Simulation summary

hexagonal Y₆NiGe₂ (P6̄2m, #189) was studied in r²SCAN, where its Ni-site Vzz equals 4.43 ×10²¹ V/m², its ηQ(Ni) equals 0.00, its unsigned quadrupole coupling constant (QCC) of Ni equals 17.3 MHz, its highest pure quadrupole resonance frequency of nickel equals 8.67 MHz, its Ge-site Vzz equals 2.10 ×10²¹ V/m² and its ηQ(Ge) equals 0.00.

Within r²SCAN+rVV10, AuSbSe3 (C2/m) is found to have a C11 of 57.8 GPa, a C12 of 10.5 GPa, a C13 of 22.9 GPa, a C22 of 35.0 GPa, a C23 of 17.5 GPa and a C33 of 71.1 GPa.

Within r²SCAN, rhombohedral Y₂CSb (R3̄m, #166) is found to have a ħω_p of 4.48 eV, a root-mean-square Fermi velocity of 8.16 ×10⁵ m/s, a figure of merit ρ0λ of 21.1 ×10⁻¹⁶ Ω m², a minimum unscreened plasma frequency of 0.97 eV, a maximum plasma frequency of 5.44 eV and a ρλ product along the best axis of 14.5 ×10⁻¹⁶ Ω m².

Within r²SCAN+rVV10, C18H28Br2O2 (P-1) is found to have an electron effective mass of 7.50 m_0.

rhombohedral LiNbF₆ (R3̄, #148) was studied in r²SCAN, where its enthalpy of formation equals -3.38 eV per atom.

Within r²SCAN+rVV10, monoclinic RaYAgS₃ (C2/m, #12) is found to have an energy above hull (E_hull) of 19 meV atom⁻¹, an E_coh of 4.92 eV per atom, a calculated density of 5.68 g/cc and a SOC-corrected formation energy of -1.849 eV per atom.

In the lab, NiSi (Pnma) shows a highest zone-centre phonon of 398 cm⁻¹ (film, Raman scattering at room temperature). Within HSE06, MnP-type NiSi (Pnma) (+2% biaxial strain in the (100) plane) (remark: without LO-TO splitting) is found to have a highest optical phonon frequency at Γ of 407 cm^-1.

Within r²SCAN, monoclinic Ni₂Cu₃Zn₄ (C2/m, #12) is found to have a shear modulus of 53.4 GPa, an elastic modulus of 143 GPa, a negative ratio of transverse to axial strain of 0.34, a calculated density of 8.80 g/cc, a bulk modulus of 152 GPa and a Ranganathan–Ostoja-Starzewski anisotropy index of 3.6.

Within PBEsol+DMFT at 600 K, monoclinic MnV₁₁N₆ (Cm, #8) (double counting: following, bands: pbesol, kelvin: 600) is found to have a magnetic-ion character at the poorer band edge in DMFT, set to 0 if gapless or if a wide band determines the gap of 0.00 %.

Within HSE06, Hf2S (P63/mmc) (+1.5% biaxial strain in the (0001) plane, other dimensions held) is found to have a lowest zone-center optical phonon frequency (negative if imaginary) of 78.90 cm^-1.

Ni2Si(P2O7)2 (C2/c) was studied in r²SCAN+U, where its C46 equals 4.4 GPa.

Within r²SCAN, monoclinic CuMg₄O₅ (C2/m, #12) is found to have a b-axis hole effective mass of 2.9 m_0 and a m* of holes at 4° from the normal to (001) of 15 m_0.

cubic Y₄AuAl₁₂ (Im3̄m, #229) was studied in r²SCAN, where its Y 4d projected DOS at the Fermi level (states/eV per Y atom) equals 0.52, its Au 5d projected DOS at the Fermi level (states/eV per Au atom) equals 0.080 and its Al 3p projected DOS at the Fermi level (states/eV per Al atom) equals 0.18.

Si vacancy in 6H-SiC (P63mc) (site 2b at 1/3 2/3 0.17, in the growth that favours it most) was studied in r²SCAN with HSE06 band edges, where its formation energy (EF = Eg/2) equals 6.00 eV.

Within r²SCAN+rVV10, orthorhombic GeTe₂ (Fdd2, #43) is found to have a C44 of 6.4 GPa, a C55 of 12.8 GPa and a C66 of 8.2 GPa.

Within r²SCAN, Y2CBi (P63/mmc) is found to have a CIELAB lightness L* of 77, a CIELAB a* of -1, a b* (CIELAB color) of 4 and a C* value in CIELAB color space of 4.

Ni6GaSb (P4/mmm) was studied in HSE06, where its calculated Eg equals 0.00 eV.

hexagonal Sr₃BiN (P6₃/mmc, #194) (for T = 300 K) was studied in r²SCAN+rVV10, where its κ-weighted median phonon group velocity for transport along the most conductive direction equals 2.4 km s⁻¹ and its κ-weighted median phonon lifetime for transport along the most conductive direction equals 5.2 ps.

orthorhombic GaO (Imm2, #44) (uniaxial strain ε = -0.5% along [010]) was studied in GGA-PBEsol, where its total energy per atom referenced to zero strain equals 0.111 meV atom⁻¹ and its σ_uniaxial (tensile > 0) equals -0.462 GPa.

Within r²SCAN+rVV10, a randomly mixed alloy of SnO₀.₀₆₁Se₁.₉₃₉ (P3̄m1, #164) is found to have an E_mix of 12.5 meV atom⁻¹, a symmetric Margules parameter W of 0.638 eV per shared site, a calculated density of 5.79 g/cc and a departure of the cell volume from Vegard's law (positive if larger) of 1.0 %.

Within r²SCAN, the 119Sn Mössbauer spectrum of In5Sn4Bi2 (C2/m) is found to have an average isomer shift relative to CaSnO₃ or SnO₂ of 2.76 mm/s.

monoclinic RbC₄O₃N₂H₄Cl (P2₁/c, #14) was studied in r²SCAN, where its net spin moment equals 0.00 μB/atom.

tetragonal Mn₂FeAuN (P4/mmm, #123) was studied in r²SCAN + spin-orbit coupling, where its orbital magnetic moment of nitrogen with spins along c equals -0.002 Bohr magnetons.

Within r²SCAN, tetragonal Pt₅TlP (P4/mmm, #123) is found to have a N(EF) of 0.19 per eV per atom.

tetragonal LiCuScF₆ (P4₂nm, #102) was studied in HSE06, where its max. abs. magnetic moment per Cu atom (within atomic spheres) equals 0.85 Bohr magnetons.

triclinic Y(NH₃)Br₃ (P1̄, #2) was studied in r²SCAN+rVV10, where its m*_DOS (electrons) equals 3.5 m_0, its conduction band effective density of states Nc at room temperature equals 1.6e+20 cm⁻³, its energy separation between the two lowest conduction bands equals 0.02 eV, its hole effective mass equals 1.9 m_0, its density of states effective mass of holes equals 3.1 m_0 and its effective density of states in the valence band at room temperature equals 1.3e+20 cm⁻³.

Within HSE06 + spin-orbit coupling, α-CaGe₂ is found to have a relaxation-time-normalized electrical conductivity of the undoped crystal at room temperature of 52 ×10¹⁸ per Ω m s, a relaxation-time-normalized electrical conductivity of the undoped crystal at 600 K of 53 ×10¹⁸ per Ω m s and a relaxation-time-normalized electrical conductivity of the undoped crystal at 900 K of 56 ×10¹⁸ per Ω m s.

monoclinic LaCuSnSe₃ (P2₁/m, #11) was studied in r²SCAN+rVV10, where its calculated Eg equals 1.19 eV.

Within PBEsol+DMFT, CuMnO2 (P-1) is found to have a largest local d moment surviving at long times in the paramagnet of 3.896 Bohr magnetons and a largest instantaneous d-electron local moment of 3.973 Bohr magnetons.

La5Rh2In (I4/mcm) was studied in r²SCAN, where its N(EF) equals 0.85 per eV per atom.

orthorhombic BeSiP₂ (Pna2₁, #33) was studied in HISS, where its HISS-predicted energy gap equals 2.32 eV and its calculated difference between the lowest direct and fundamental band gaps (E_dir − Eg) in HISS equals 0.17 eV.

rhombohedral Mn₃VSb₂(PO₄)₆ (R3, #146) was studied in r²SCAN+U shifted to the HSE06 gap, where its refractive index in the long-wavelength limit equals 2.06, its high-frequency relative permittivity equals 4.26, its index of refraction at 589 nm equals 1.25, its optical anisotropy Δn in the long-wavelength limit equals 0.006, its double refraction for 589 nm light equals 0.043 and its absorption threshold for vertical transitions at α = 1 μm⁻¹ equals 1.77 eV.